Compound, Symmetry, System, measured, Method, Result
NaBeB3O6, Pna21, -, -, r²SCAN + spin-orbit coupling, energy separation of the spin-split valence bands 0.00 meV; SOC-induced conduction-band spin splitting 0.00 meV
monoclinic UMoO₆, P2₁/c, -, "formation enthalpy -1972 kJ/mol (at 298 K, by scanning calorimetry of its decomposition)", DFT-r2SCAN, ΔH_f -2.7 eV/atom
CdZnSSe, P-6m2, -, -, PET-MAD-S 1.6 (machine-learned potential), mean atomic volume 20 Å^3/atom
film of KNiF₃(100) (Pm-3m) on InP(100) (F-43m), -, -, -, r²SCAN+rVV10 with HSE06 band edges, E_v(KNiF₃) - E_v(InP) -2.00 eV; E_c(KNiF₃) - E_c(InP) 2.87 eV
monoclinic La₃Rh₄Ga₄, C2/m, -, -, DFT-r2SCAN, g(E_F) 0.65 per eV per atom
WB, C2/c, "Pt substituting for W, 1 in 14", -, DFT-r2SCAN, substitution energy E_sub 2.0 eV
paraelectric BaAl₂O₄, -, -, -, DFT-r2SCAN, ε(0) 13
tetragonal BaIrZn₂Ge, P4/mmm, -, -, DFT-r2SCAN, average partial charge on barium by Bader partitioning 1.16 e; average partial charge on iridium by Bader partitioning -1.23 e; average partial charge on zinc by Bader partitioning 0.12 e; average partial charge on germanium by Bader partitioning -0.17 e